Calculated properties

Compound	Space group	System	Theory	Remark	Result	experimental value
C$_{23}$H$_{25}$NO$_4$	P$\bar{1}$, no. 2	at 2 GPa	HISS	-	theoretical band gap 2.85 eV	-
NbMo$_8$	I4/mmm, no. 139	-	r2SCAN	-	nearest neighbours (Mo–Mo) 2.69 Å; nearest neighbours (Nb–Mo) 2.77 Å	-
AgAu$_3$Sn$_2$	Cmcm, no. 63	-	r2SCAN	-	mean Bader basin volume (Ag) 20.3 Å³; mean Bader basin volume (Au) 23.2 Å³; mean Bader basin volume (Sn) 21.1 Å³	-
NbMnFe$_4$	F$\bar{4}$3m, no. 216	-	r2SCAN	-	magnetisation 1.76 T; spin polarisation at Fermi level -5 %	-
Nb$_6$NiPt	Pm$\bar{3}$, no. 200	-	PET-OMat-S (machine-learned potential)	-	bulk modulus 185 GPa	-
Ru$_5$Ni$_2$(11$\bar{2}$0)	R$\bar{3}$m, no. 166	5.3 Å film	r2SCAN	-	density of states within about 0.2 eV of the Fermi level 1.337 states/eV per atom	-
W$_2$IrRu	Cmmm, no. 65	-	LDA	doubtful	mean Fermi velocity 5.546 10⁵ m/s	-
SbP2O6	Cmcm	-	r2SCAN	-	nearest neighbours (P–O) 1.48 Å; nearest neighbours (Sb–O) 2.23 Å	-
BaYb(CN$_2$)Cl$_2$	Cm, no. 8	-	r2SCAN	-	mean Bader basin volume (Ba) 25.7 Å³; mean Bader basin volume (Yb) 16.9 Å³; mean Bader basin volume (C) 6.8 Å³; mean Bader basin volume (N) 17.9 Å³; mean Bader basin volume (Cl) 31.5 Å³	-
Hf$_2$Pt$_3$Au$_3$	R32, no. 155	-	r2SCAN	-	field gradient's asymmetry (Hf) 0.00	-
K2Si2O5	Cc	-	MACE-MPA-0 (a learned potential that was trained on PBE), at its own relaxed structure and not DFT's	-	formation energy -2.47 eV per atom	formation enthalpy -2508.7 kJ/mol (monoclinic, 298 K)
Ba$_3$Mg$_2$Sb$_4$	C2/m, no. 12	-	HSE06 + SOC	-	undoped conductivity over relaxation time (best conducting, 300 K) 6.9 ×10¹⁸ per Ω m s; undoped conductivity over relaxation time (best conducting, 600 K) 13 ×10¹⁸ per Ω m s; undoped conductivity over relaxation time (best conducting, 900 K) 19 ×10¹⁸ per Ω m s; undoped conductivity over relaxation time (second, 300 K) 4.6 ×10¹⁸ per Ω m s; undoped conductivity over relaxation time (second, 600 K) 8.4 ×10¹⁸ per Ω m s; undoped conductivity over relaxation time (second, 900 K) 12 ×10¹⁸ per Ω m s	-
C$_2$H$_5$O$_6$P	P2$_1$/c, no. 14	-	r²SCAN+rVV10	-	energy above hull 102 meV/atom; cohesive energy 4.63 eV/atom; density 1.96 g/cm³	-
zirconium nickel tin half-Heusler	-	-	r2SCAN	-	gap slope with pressure 5.9 meV/GPa; theoretical gap slope with log volume -0.78 eV; theoretical least direct gap slope with log volume 0.33 eV; hydrostatic bulk modulus 132 GPa	-
Cu2ZnGeSe4	I-4	-	AM05	-	volume 21.6 Å³ per atom	Cu2ZnGeSe4 (I-42m): volume 21.73 Å³/atom (diffraction)
HoNi10Si2	P4/nmm	-	r2SCAN	-	bulk modulus 189 GPa	-
Ge$_3$O$_4$	P4$_2$/mbc, no. 135	F substitutional on O, site 8g at 0.33 0.83 0.25	HSE06	-	transition level above valence band (+1/-1) 2.07 eV; transition level below conduction band (+1/-1) 1.11 eV	-
ordered Ba$_{0.2}$Sr$_{0.8}$S	Immm, no. 71	electron transport	r²SCAN + SOC	-	Seebeck coefficient at 900 K (doping 1e+18 per cm³) -640 μV/K; Seebeck coefficient at 900 K (doping 1e+19 per cm³) -443 μV/K; Seebeck coefficient at 900 K (doping 1e+20 per cm³) -250 μV/K; Seebeck coefficient at 900 K (doping 1e+21 per cm³) -91 μV/K	-
YSbSe	P4/nmm	(111) surface	r²SCAN+D4	-	work function 3.88 eV	-
ScFeCoB$_2$	I$\bar{4}$m2, no. 119	-	r2SCAN	-	unscreened plasma energy of free electrons 4.14 eV; least unscreened plasma energy over polarisations 3.91 eV; lowest plasmon 19.67 eV; plasmonic quality −ε1/ε2 at 633 nm 0.17; sunlight absorbed by an opaque piece 41 %; daylight through a 10 nm film 22 %	-
Fd$\bar{3}$m Si(110) covered by I$\bar{4}$2d CuInS$_2$(110)	-	-	HSE06	this method missed its lab check	conduction offset (film less substrate) -0.49 eV	-
NaTiSn(PO$_4$)$_3$	R3c, no. 161	-	r2SCAN	-	electrons per atom (filled shells, Ti 3d) 1.9; band centre from the valence band top (filled shells, Ti 3d) -3.99 eV; electrons per atom (filled shells, Sn 5s) 0.5; band centre from the valence band top (filled shells, Sn 5s) -8.77 eV; electrons per atom (filled shells, Sn 5p) 0.9; band centre from the valence band top (filled shells, Sn 5p) -6.07 eV	-
Ca$_2$CeThN$_4$	P2/m, no. 10	-	r2SCAN	-	nearest neighbours (Ce–N) 2.43 Å; nearest neighbours (Th–N) 2.47 Å; nearest neighbours (Ca–N) 2.61 Å	-
L12 PtNi3	Pm-3m	+1% biaxial strain in the (001) plane	r2SCAN	-	density of states within about 0.2 eV of the Fermi level 1.234 states/eV per atom; mean Fermi velocity 2.963 10⁵ m/s; spin polarisation near the Fermi level -74.60 %; largest spin moment on one atom 0.889 μB; energy relative to the unstrained cell 2.233 meV/atom; mean in-plane stress, positive in tension 2.868 GPa	-